[DFT (r2SCAN)] MgRhCuAg in #216: electrons per atom (filled shells, Rh 4d) = 8.9, band centre from the Fermi level (filled shells, Rh 4d) = -1.84 eV, electrons per atom (filled shells, Cu 3d) = 9.8, band centre from the Fermi level (filled shells, Cu 3d) = -2.41 eV, electrons per atom (filled shells, Ag 4d) = 9.8, band centre from the Fermi level (filled shells, Ag 4d) = -5.40 eV
[PET-OMat-S (machine-learned potential)] La₃YAl₈ in #156: volume = 22.1 Å³ per atom
[WC] RbVBr3 in P63/mmc (remark: not the ground state): largest spin moment on one atom = 2.502 μB [measured: ordered moment = 1.53 μB (for V, neutron diffraction)]
[DFT (r2SCAN)] ZrFe₂P₂ in #139: states at the Fermi level = 0.36 per eV per atom
[r²SCAN+rVV10] NaTl3Np2Te6 in C2/m: electron density of states mass = 14 m_e, effective density of conduction states at 300 K = 1.2e+21 per cm³, distance to the next conduction band of its spin = 0.00 eV, hole mass = 1.1 m_e, hole density of states mass = 1.6 m_e, effective density of valence states at 300 K = 5.2e+19 per cm³
[r²SCAN+rVV10] CsNdTe2 in R-3m, (10-11) surface, ending in half a plane of Cs over Te, from the bulk band edges (remark: 4f levels left out): surface ionization energy = 4.20 eV
[r²SCAN+rVV10] film of cubic RbF(100) on sulvanite-type Cu₃VSe₄(100): shortest distance across = 1.88 Å
[hybrid DFT (HSE06)] Fe₂TcCl₈ in #12: theoretical band gap = 1.64 eV
[DFT (r2SCAN)] In₁₄Ge₆SeS₂₈(001) surface in #2: surface energy = 0.18 J/m²
[HSEsol] BaMn2P2 in I4/mmm: Debye temperature = 327 K [measured: Debye temperature = 348 K (ThCr2Si2-type tetragonal, single crystal, calorimetric, low-temperature heat capacity)]
[DFT (r2SCAN)] Ca₂Pd₂Pt in #15: field gradient Vzz (Ca) = 0.99 ×10²¹ V/m², field gradient's asymmetry (Ca) = 0.81, quadrupole coupling size (Ca) = 0.975 MHz, highest NQR line (Ca) = 0.194 MHz, field gradient Vzz (Pd) = 11.4 ×10²¹ V/m², field gradient's asymmetry (Pd) = 0.40
[Eliashberg theory (on r²SCAN's linear response, with PBEsol's spin-orbit correction)] HfZrCN in #160, spin-orbit: if heavy: superconducting temperature by isotropic Eliashberg theory = 1.9 K, superconducting temperature by anisotropic Eliashberg theory in r2SCAN, with any correction for spin-orbit coupling = 2.0 K, electron-phonon coupling λ = 0.48, logarithmic mean energy of the phonons that couple in r2SCAN, with any correction for spin-orbit coupling = 35.5 meV, Sommerfeld coefficient γ in r2SCAN, with any correction for spin-orbit coupling = 3.29 mJ/(mol K²), London penetration depth without defects in r2SCAN, with any correction for spin-orbit coupling = 36 nm
[r²SCAN+rVV10] Pnma CaSnO3(001) on P-4m2 InGaP2(100) [zincblende (110)]: work of separation = 1.46 J/m², shortest distance across = 1.89 Å, interface dipole = -0.76 eV
[vdW-DF-cx] ordered Ge₀.₅Si₀.₅O₂ in #43: mean electron mass = 0.57 electron masses
[DFT (r2SCAN)] Ca3Rh8B6 in Fmmm: states at the Fermi level = 0.27 per eV per atom
[r²SCAN+rVV10] C₈H₂₀Br₂N₂ in #14: elastic constant (C44) = 8.8 GPa, elastic constant (C55) = 11.6 GPa, elastic constant (C66) = 7.7 GPa, elastic constant (C15) = 3.3 GPa, elastic constant (C25) = 0.5 GPa, elastic constant (C35) = 1.4 GPa